Computed values

Sc3Cu4 (I4/mmm) was studied in r²SCAN, where its d_NN(Cu–Cu) equals 2.64 Å and its NN Sc–Cu separation equals 2.69 Å.
Within optB88-vdW, Cu4Zr3Si2 (P-62m) is found to have a heat of formation of -0.51 eV/atom.
Within r2SCAN+rVV10, PdTeCl2 (P-1) is found to have a density of states effective mass of holes of 3.9 m_e, a N_v at 300 K of 1.9e+20 cm^-3 and a valence-band separation E_v1 − E_v2 of 0.05 eV.
Within GGA-PBEsol, Ga6PAs2Sb3 (P3m1) is found to have a lowest optical-branch frequency at the BZ center (negative for an imaginary mode) of 31.85 cm⁻¹, an orientation-averaged phonon thermal conductivity at 300 K of 15.46 W/m·K, a lattice thermal conductivity perpendicular to the c axis at 300 K of 17.35 W/m·K and an average lattice thermal conductivity of the isotopically pure crystal at 300 K of 15.73 W/m·K.
Within r2SCAN+rVV10, CdCs2GeTe4 (C2) is found to have a calculated density of 4.86 g/cm³, an energy above the lowest-energy combination of other phases of 37 meV/atom and a cohesion energy of 2.84 eV/atom.
Interstitial Al in InAl2P3 (Cc) was studied in r2SCAN with HSE06 band edges (remark: further charges may be stable), where its number of singly occupied orbitals in the +3 charge state equals 0.00, its number of singly occupied orbitals in the +2 charge state equals 1 and its number of singly occupied orbitals in the +1 charge state equals 0.00.
Within r2SCAN+rVV10, AgLaSrS3 (Pnma) is found to have an energy above the ground-state hull of 37 meV/atom, a cohesion energy of 5.00 eV/atom and a calculated density of 4.85 g/cm³.
Within r2SCAN + SOC, conduction-band electrons in Heusler InAg2Li (Fm-3m) (remark: The undoped crystal's own electrons and holes change the coefficient by 10 μV/K or more up to 10²¹ per cm³ at 300 K, up to 10²¹ at 600 K and up to 10²¹ at 900 K, and the second set's often at heavier doping and lower temperature too. Those values, of which some even have their sign reversed, hang on the overlap, and on giving electrons and holes the same relaxation time. r2SCAN can close a real gap) is found to have a Seebeck coefficient at 600 K and a carrier concentration of 1e+18 cm⁻³ of 0 μV/K, a Seebeck coefficient at 600 K and a carrier concentration of 1e+19 cm⁻³ of 0 μV/K, a Seebeck coefficient at 600 K and a carrier concentration of 1e+20 cm⁻³ of 0 μV/K and a Seebeck coefficient at 600 K and a carrier concentration of 1e+21 cm⁻³ of 1 μV/K.
AlCu3 (P6_3/mmc) was studied in r²SCAN, where its EFG tensor eigenvalue V_zz for Cu equals 1.09 ×10²¹ V/m², its asymmetry parameter of the electric field gradient at Cu equals 0.97, its magnitude of C_Q(Cu) equals 5.79 MHz, its position of the highest-frequency peak in the copper NQR spectrum equals 3.32 MHz, its EFG tensor eigenvalue V_zz for Al equals -0.07 ×10²¹ V/m² and its asymmetry parameter of the electric field gradient at Al equals 0.00.
a VNbO5(011) slab (Pnma) (O-terminated, with half a plane of O and V beneath, from the bulk band edges) was studied in r²SCAN, where its surface ionisation energy equals 9.22 eV.
Ga2Au5Ca (Immm) was studied in r²SCAN, where its Au 5d electron count per atom (filled states) equals 9.7, its occupied Au 5d band center relative to the Fermi level equals -4.71 eV, its Ga 4s electron count per atom (filled states) equals 1.4, its occupied Ga 4s band center relative to the Fermi level equals -6.75 eV, its Ga 4p electron count per atom (filled states) equals 2.5 and its occupied Ga 4p band center relative to the Fermi level equals -3.58 eV.
Within r²SCAN, ThRhGeH (P4/nmm) is found to have a DOS at the Fermi level (SOC included) of 0.41 per eV per atom.
α-ZnP2 (uniaxial strain ∥ [001]: -2.25%) was studied in GGA-PBEsol, where its lowest optical-branch frequency at the BZ center (negative for an imaginary mode) equals 57.62 cm⁻¹.
Within PET-OMAD-S (machine-learned potential), Ag4CuPt (C2/m) is found to have a speed of sound (shear waves, polycrystal) of 1.851 km/s and an elastic Debye temperature θ_D of 249.1 K.
CuLi2O2F (C2/m) was studied in r²SCAN, where its electron effective mass m* equals 2.00 m_e.
Y4SiCBi (Cmcm) was studied in r²SCAN, where its reflectance at 450 nm equals 39 %, its reflectance at 550 nm equals 41 %, its reflectance at 633 nm equals 39 % and its reflectance at 650 nm equals 39 %.
In experiments on MnSi (P213), a = 4.556 Å (B20 cubic, 300 K). B20 MnSi (P2_13) was studied in OFR2, where its a equals 4.482 Å.
AlGaAsSb (P3m1) was studied in PET-OMAD-S (machine-learned potential), where its elastic modulus C44 equals 25.34 GPa, its Poisson's ratio (Hill) equals 0.271, its Vickers hardness H_V from an empirical formula equals 4.481 GPa, its isotropic aggregate V_P equals 4.468 km/s, its speed of sound (shear waves, polycrystal) equals 2.504 km/s and its elastic Debye temperature θ_D equals 281.0 K.
Sr2RhRuO8 (P1) was studied in r2SCAN and HSE06, where its highest thickness-shear piezoelectric coupling K² equals 12.7 %, its maximum e_31,f of a clamped film equals 0.99 C/m² and its maximum piezoelectric energy-harvesting figure of merit (FOM) equals 11.2 GPa.
C8H6N2S6 (P2_1/c) was studied in r2SCAN+rVV10, where its S 3p electron count per atom (filled states) equals 4.0 and its VBM-referenced center of mass of the occupied S 3p partial DOS equals -2.56 eV.
Within r2SCAN+U, CaFeRuO4 (P21/m) is found to have a maximum on-site magnetic moment of 3.87 μ_B, a magnetization of 0.15 T and a min(E_non-FM) − E_FM of -38 meV per magnetic atom.
Within r²SCAN, LaHPo (P-6m2) is found to have an electron effective mass m* of 0.32 m_e.
In3Pt2NiSc3 (P-62m) was studied in PBEsol + SOC, where its Δ_SC equals 0.11 meV, its London penetration depth λ_L equals 68 nm, its coherence length equals 450 nm, its electronic specific heat coefficient γ including electron-phonon enhancement equals 23 mJ/(K² mol of formula units), its electronic density of states N(E_F) for both spin directions equals 0.73 per eV per atom and its ħω_p equals 3.5 eV.
Within PET-OMat-S (machine-learned potential), In2Ti6P (P-62m) is found to have a lowest optical-branch frequency at the BZ center (negative for an imaginary mode) of 104.3 cm⁻¹.